C34H32N2O4 in P-1; HSE06; calculated smallest direct band-gap energy E_g,dir: 2.54 eV; calculated E_g^SOC: 2.54 eV
BaSrLa4O8 in Pmc21; HSE06; calculated smallest direct band-gap energy E_g,dir: 4.67 eV; calculated E_g^SOC: 4.56 eV
Bi2(TeO3)3 in P21/c; HSE06; calculated smallest direct band-gap energy E_g,dir: 4.36 eV; calculated E_g^SOC: 3.93 eV; theoretical density: 6.14 g/cm^3; ΔE vs. competing phases: 31 meV atom⁻¹
U4PbO12 in C2/m; HSE06; calculated smallest direct band-gap energy E_g,dir: 2.96 eV
Li2PaBr6 in P-31c; r2SCAN+rVV10; calculated smallest direct band-gap energy E_g,dir: 1.25 eV; calculated E_g^SOC: 1.03 eV
Tl3Rb2CsF6 in C2/m; HSE06; calculated smallest direct band-gap energy E_g,dir: 4.70 eV; calculated E_g^SOC: 4.46 eV; calculated lowest direct bandgap including spin-orbit interaction: 4.51 eV
MgZnGeO4 in P4122; HSE06; calculated smallest direct band-gap energy E_g,dir: 4.17 eV; calculated E_g^SOC: 4.16 eV
C11H24N2O4 in P1; HSE06; calculated smallest direct band-gap energy E_g,dir: 6.90 eV; calculated E_g^SOC: 6.85 eV
Pb4CaSe5 in I4/mmm; HSE06; calculated smallest direct band-gap energy E_g,dir: 1.14 eV; calculated E_g^SOC: 0.51 eV; calculated lowest direct bandgap including spin-orbit interaction: 0.51 eV
Ni2P5O16 in P2/c; HSE06; calculated smallest direct band-gap energy E_g,dir: 0.30 eV
BeCaKF5 in C2/c; HSE06; calculated smallest direct band-gap energy E_g,dir: 9.14 eV; calculated E_g^SOC: 9.10 eV
Ca4OSe3 in Pmn21; HSE06; calculated smallest direct band-gap energy E_g,dir: 3.30 eV; calculated E_g^SOC: 3.25 eV
silver hexafluorosilicate in C2/m; HSE06; calculated smallest direct band-gap energy E_g,dir: 4.76 eV; calculated E_g^SOC: 4.44 eV; calculated lowest direct bandgap including spin-orbit interaction: 4.64 eV
PbTlKO2 in C2/m; r2SCAN+rVV10; calculated smallest direct band-gap energy E_g,dir: 1.61 eV; calculated E_g^SOC: 1.40 eV
ordered Hg0.2Cd0.8Te in R3m; HSE06; calculated smallest direct band-gap energy E_g,dir: 1.03 eV; calculated E_g^SOC: 0.73 eV; calculated lowest direct bandgap including spin-orbit interaction: 0.73 eV; vs observed: Hg0.2Cd0.8Te (alloy, F-43m): band gap 1.05 eV (300 K, optical transmission)
YSb3Se6 in P21/m; HSE06; calculated smallest direct band-gap energy E_g,dir: 1.07 eV